Simulation summary

Formula & Space group & Method & Enthalpy of formation [eV per atom] & observed \\
\hline
Ni2In-type Zr$_{2}$Al & - & DFT (LDA) & -0.4 & - \\
La$_{6}$As$_{2}$PF$_{6}$ & P-31m & DFT (r2SCAN) & -3.1 & - \\
Co$_{2}$ZnSn$_{4}$ & R-3m & r2SCAN+rVV10 & 0.0 & - \\
GdTlSe$_{2}$ & R-3m & DFT (PBEsol) & -1.4 & - \\
CaMg$_{2}$Pd$_{2}$Sn$_{2}$ & R-3m & DFT (r2SCAN) & -0.6 & - \\
ordered Mg$_{2}$Zr$_{0.5}$Ti$_{0.5}$FeRh$_{4}$ & I4/mmm & PET-OMat-S (machine-learned potential) & -0.5 & - \\
ordered Mg$_{0.25}$Hg$_{0.75}$S & P-43m & r2SCAN+rVV10 & -0.6 & - \\
Ti6InBi & Pm-3 & DFT (r2SCAN) & -0.2 & - \\
Sr$_{2}$Pd$_{7}$Al$_{12}$ & P-6 & DFT (r2SCAN) & -0.7 & - \\
Hf4Sn2Bi3Sb3 & Fmm2 & r2SCAN+SOC & -0.2 & - \\
NiMoF6 & R-3 & r2SCAN+U & -2.6 & - \\
C$_{6}$H$_{8}$Cl$_{2}$N$_{4}$ & C2/c & r2SCAN+rVV10 & -0.2 & - \\
PdTeSe & Pmn2$_{1}$ & DFT (r2SCAN) & -0.3 & - \\
TiMoVCrC$_{2}$ & P4mm & DFT (PBEsol) & -0.4 & - \\
Tb$_{7}$Cu$_{3}$Te$_{12}$ & P1 & r2SCAN+rVV10 & -1.3 & - \\
strontium zirconium oxide & C2/m & SevenNet-0 (machine-learned potential) & -3.2 & SrZrO3 (orthorhombic perovskite, Pnma): formation enthalpy = -1768 kJ/mol (powder, 298.15 K, emf third-law analysis combined with binary oxide data) \\